First-principles data

cadmium pyrovanadate (space group C2/m, #12) by r²SCAN (remark: without LO-TO splitting) => highest Γ-point phonon frequency 930 cm-1
CdZn4Se4Te (space group R3m, #160), +1.6% biaxial (11-20) strain at constant perpendicular cell length by r²SCAN (remark: without LO-TO splitting) => highest Γ-point phonon frequency 223 cm-1
6R-tantalum disulfide (space group R3m, #160) by r2SCAN+rVV10 (remark: has imaginary modes; without LO-TO splitting) => highest Γ-point phonon frequency 395 cm-1 [experiment: TaS2 (2H, P63/mmc): highest zone-centre phonon 400 cm⁻¹ (Raman spectroscopy)]
Zr-Co-Ga compound Zr6CoGa2 (space group P-62m, #189) by r²SCAN (remark: without LO-TO splitting) => highest Γ-point phonon frequency 216 cm-1